crystal & space group & system & method & remark & result & observed \\
\hline
B3 beryllium telluride & - & uniaxial strain ∥ [111]: -0.5% & CHGNet 0.3.0+D3(BJ) (machine-learned potential) & - & average volume per atom 21.7 A^3/atom & - \\
NaLuS$_{2}$ (sodium lutetium sulfide) & R-3m & - & hybrid DFT (HSE06) & - & calculated direct gap E$_{g}$^dir 4.34 eV & - \\
MnBi2 & I4/mcm & - & DFT (PBE) & - & theoretical density 10.70 g/cc; signed distance to the hull of all other phases (positive above) 193 meV per atom; atomisation energy per atom 2.80 eV atom⁻¹; electronic density of states at the Fermi level N(E$_{F}$) 0.46 per eV per atom & - \\
SrZn2 & Imma & - & DFT (r2SCAN) & - & theoretical density 5.18 g/cc; signed distance to the hull of all other phases (positive above) -11 meV per atom; atomisation energy per atom 1.83 eV atom⁻¹; electronic density of states at the Fermi level N(E$_{F}$) 0.52 per eV per atom & - \\
K$_{2}$HfSe$_{3}$ & C2/c & - & r2SCAN+rVV10 & - & theoretical density 4.38 g/cc; signed distance to the hull of all other phases (positive above) 22 meV per atom; atomisation energy per atom 4.32 eV atom⁻¹ & - \\
NaAu$_{2}$ & P6/mmm & - & DFT (PBEsol) & - & average DOS within approximately ±0.2 eV of the Fermi level 0.240 states/eV per atom; mean Fermi velocity ⟨v$_{F}$⟩ 12.70 10⁵ m/s; polarization-averaged intraband plasma energy 7.300 eV; Drude plasma frequency for light polarized in the basal plane 6.506 eV; ω$_{p}$ ∥ c 8.674 eV; product of resistivity and electron mean free path, averaged over directions 11.63 10⁻¹⁶ Ω m² & - \\
zinc-blende ZnO & - & uniaxial strain ∥ [110]: -1.2% & DFT (PBEsol) & - & average volume per atom 11.7 A^3/atom & unstrained ZnO (P63mc): volume 11.90 Å³/atom (293 K, diffraction) \\
TaMoSe$_{4}$ & Pmmn & 2D slab, number of layers: 1 & PBE+D3(BJ) & - & energy of cleavage 0.59 J/m² & - \\
FeN (iron mononitride) & P6$_{3}$mc & - & DFT (r2SCAN) & - & maximum local magnetic moment 3.23 μB; volume magnetization μ$_{0M}$ 0.00 T; energy gain of the FM state over the most stable alternative spin configuration -450 meV per magnetic atom & - \\
EuNi$_{2}$Pt$_{3}$H$_{3}$ & P6mm & - & DFT (r2SCAN) & - & modulus of rigidity 50 GPa; elastic modulus (E) 134 GPa & - \\
Rb$_{2}$ZnTiSe$_{4}$ & C2 & - & DFT (r2SCAN) & - & calculated bandgap energy 2.19 eV & - \\
LaRhGe$_{3}$ & I4mm & - & DFT (PBEsol) & - & average DOS within approximately ±0.2 eV of the Fermi level 0.330 states/eV per atom; polarization-averaged intraband plasma energy 3.919 eV; Drude plasma frequency for light polarized in the basal plane 3.905 eV; ω$_{p}$ ∥ c 3.948 eV; product of resistivity and electron mean free path, averaged over directions 19.62 10⁻¹⁶ Ω m²; ρλ perpendicular to the c-axis 20.17 10⁻¹⁶ Ω m² & - \\
YFe4B4 & P42/n & - & DFT (PBE) & - & average volume per atom 10.2 A^3/atom & - \\
LiSc$_{2}$AlSn$_{2}$ & Immm & - & DFT (r2SCAN) & - & modulus of rigidity 41 GPa; elastic modulus (E) 102 GPa & - \\
GdIn & Pm-3m & - & DFT (PBEsol) & - & mean Fermi velocity ⟨v$_{F}$⟩ 3.797 10⁵ m/s; largest on-site spin moment 6.836 μB & - \\
CsCl-type SrCd & - & - & DFT (PBEsol) & - & λ$_{e}$-ph 0.343; electronic mean free path at room temperature 7.947 nm & - \\
RbCaAs & P4/nmm & - & HSEsol & - & average volume per atom 34.1 A^3/atom & - \\
Lu$_{5}$YNiCu$_{3}$ & Cm & - & DFT (r2SCAN) & - & theoretical density 9.25 g/cc; signed distance to the hull of all other phases (positive above) 20 meV per atom; atomisation energy per atom 4.45 eV atom⁻¹; electronic density of states at the Fermi level N(E$_{F}$) 0.75 per eV per atom & - \\
Pb$_{2}$(SO$_{4}$)F$_{2}$ (lead fluoride sulfate) & C2/c & - & DFT (r2SCAN) & - & theoretical density 6.98 g/cc; signed distance to the hull of all other phases (positive above) -5 meV per atom; atomisation energy per atom 4.33 eV atom⁻¹ & density 6.96 g/cm³ (grandreefite, single crystal, calculated from X-ray cell) \\
HfTeS & Cm & - & r2SCAN+rVV10 & - & formation energy -1.37 eV atom⁻¹ & - \\
beta-ferric oxide & - & - & r2SCAN+U & - & average volume per atom 10.4 A^3/atom & Fe2O3 (R-3c): volume 10.06 Å³/atom (diffraction) \\
CsHgAs$_{3}$O$_{6}$ & R3 & +2% biaxial strain parallel to (0001) & DFT (r2SCAN) & doubtful: two programs disagree under PBEsol & effective mass of electrons 1.15 m_e & - \\
SrCa2Br6 & R-3 & - & hybrid DFT (HSE06) & - & calculated bandgap energy 5.71 eV & - \\
KGdCu$_{2}$F$_{8}$ & I422 & - & DFT (r2SCAN) & - & theoretical density 4.74 g/cc; signed distance to the hull of all other phases (positive above) 20 meV per atom; atomisation energy per atom 4.55 eV atom⁻¹ & - \\
Rb2NaHoF6 & I4/m & - & hybrid DFT (HSE06) & - & theoretical density 4.45 g/cc; signed distance to the hull of all other phases (positive above) -12 meV per atom & - \\
NbP (niobium phosphide) & P-6m2 & - & LDA (VWN) & - & average DOS within approximately ±0.2 eV of the Fermi level 0.263 states/eV per atom; mean Fermi velocity ⟨v$_{F}$⟩ 3.163 10⁵ m/s & - \\
ZnTe & P6422 & - & r2SCAN+rVV10, averaged at 300 K & - & average hole effective mass 0.32 m_e & ZnTe (phase not stated): hole mass 0.6 m_e (directional geometric average mass) \\
Rb4HCl2 & R-3m & - & r2SCAN, for the best-conducting or the mean polarisation & - & photon energy for an interband contribution of 1 to the imaginary permittivity (light polarized along the best-conducting direction or polarization-averaged) 4.59 eV; ħω_p of the lowest plasmon (most conductive polarisation or polarisation average) 1.39 eV & - \\
AgCNi$_{3}$ & Pm-3m & - & DFT (PBEsol) & - & theoretical density 9.095 g/cc; average nearest-neighbor distance ⟨d$_{NN}$⟩ 2.047 Å; unit-cell parameter a 3.781 Å; Ag-site bond length averaged over the 12 nearest neighbours 2.673 Å & - \\
CaMgSn$_{2}$O$_{6}$ & R3 & carriers: electrons & PBEsol, with HSE06's band energies & - & acoustic-phonon resistivity share ρ$_{ac}$/ρ for electrons (nearest 5%) 5 %; conduction-band density-of-states mass from the HSE06 band structure 0.34 m_e & - \\
CoSe (cobalt(II) selenide) & R3m & - & DFT (r2SCAN) & - & average volume per atom 15.9 A^3/atom & CoSe (P63/mmc): volume 15.12 Å³/atom (diffraction) \\
Mo3Ag & Pm-3m & - & DFT-LDA & - & average DOS within approximately ±0.2 eV of the Fermi level 0.598 states/eV per atom; mean Fermi velocity ⟨v$_{F}$⟩ 6.413 10⁵ m/s; isotropic shear modulus μ (Hill approximation) 103.2 GPa; Young's modulus E in the Hill approximation 273.5 GPa; elastic stiffness coefficient c$_{11}$ 324.2 GPa; elastic stiffness coefficient c$_{12}$ 228.6 GPa & - \\